We ran r2SCAN+rVV10 on LiNb2O5(OH) [P1] and found that its crystal density is 4.53 g/cm3, its signed distance to the hull of all other phases (positive above) is 22 meV/atom and its cohesive energy of the solid is 6.05 eV/atom.
When NaCaPtH6 [F-43m] is calculated with r2SCAN meta-GGA, the crystal density is 4.71 g/cm3, the signed distance to the hull of all other phases (positive above) is 67 meV/atom, the cohesive energy of the solid is 3.02 eV/atom and the density of states at the Fermi level is 0.13 per eV per atom.
When Pb2SnBr6 [C2/m] is calculated with r2SCAN+rVV10, the crystal density is 5.89 g/cm3, the signed distance to the hull of all other phases (positive above) is 15 meV/atom and the cohesive energy of the solid is 3.03 eV/atom.
When FeTcO3 [Cc] is calculated with r2SCAN+U+rVV10, the crystal density is 6.23 g/cm3 and the signed distance to the hull of all other phases (positive above) is 43 meV/atom.
When LaPtAl [Pnma] is calculated with DFT (PBE), the crystal density is 9.10 g/cm3, the signed distance to the hull of all other phases (positive above) is -36 meV/atom, the cohesive energy of the solid is 5.45 eV/atom and the density of states at the Fermi level is 0.54 per eV per atom.
When HgMnF6 [R-3] is calculated with r2SCAN+U, the crystal density is 5.78 g/cm3 and the signed distance to the hull of all other phases (positive above) is -85 meV/atom.
When Li7Cr2O6F3 [C2/m] is calculated with r2SCAN+U, the crystal density is 3.42 g/cm3 and the signed distance to the hull of all other phases (positive above) is 15 meV/atom.
We ran r2SCAN meta-GGA on CsTaWO6 [Ima2] and found that its crystal density is 7.00 g/cm3, its signed distance to the hull of all other phases (positive above) is -42 meV/atom and its cohesive energy of the solid is 6.47 eV/atom.
We ran r2SCAN+rVV10 on Cs2BaNb4Se12 [Cm] and found that its crystal density is 5.06 g/cm3, its cohesive energy of the solid is 4.47 eV/atom and its density of states at the Fermi level is 0.067 per eV per atom.
In the lab, PdBiSe (P213) shows a density of 9.86 g/cm³ (padmaite) and a = 6.432 Å. When padmaite (PdBiSe) is calculated with DFT (PBEsol), the crystal density is 9.876 g/cm3, the nearest-neighbor distance averaged over all atoms is 2.641 Å, the a is 6.425 Å and the avg. NN distance at the Pd site (6 neighbors) is 2.666 Å.
We ran r2SCAN+rVV10 on Li3Y2As2P [R-3m] and found that its crystal density is 4.24 g/cm3, its signed distance to the hull of all other phases (positive above) is 9 meV/atom and its cohesive energy of the solid is 4.24 eV/atom.
We ran DFT (PBE) on RbMg4Bi3 [P4/mmm] and found that its crystal density is 5.00 g/cm3 and its cohesive energy of the solid is 2.16 eV/atom.
We ran r2SCAN+U on NiCr2O7 [C2] and found that its crystal density is 3.45 g/cm3 and its signed distance to the hull of all other phases (positive above) is 25 meV/atom.
In experiments on AuBr (phase not stated), the density is 7.9 g/cm³ and the cohesive energy is 494 kJ/mol, or 2.56 eV per atom (heats of formation). We ran r2SCAN+rVV10 on AuBr [P42/ncm] and found that its crystal density is 8.45 g/cm3 and its cohesive energy of the solid is 2.75 eV/atom.
When BiSb3O6 [Cm] is calculated with rev-vdW-DF2, the crystal density is 6.17 g/cm3.
In the lab, ZrN (Fm-3m) shows a density of 7.35 g/cm³ (theoretical full density) and a = 4.567 Å (NaCl type). When rock-salt ZrN [Fm-3m] is calculated with DFT (PBEsol), the crystal density is 7.409 g/cm3, the nearest-neighbor distance averaged over all atoms is 2.276 Å, the a is 4.552 Å and the average nearest-neighbor distance around Zr (CN = 6) is 2.276 Å.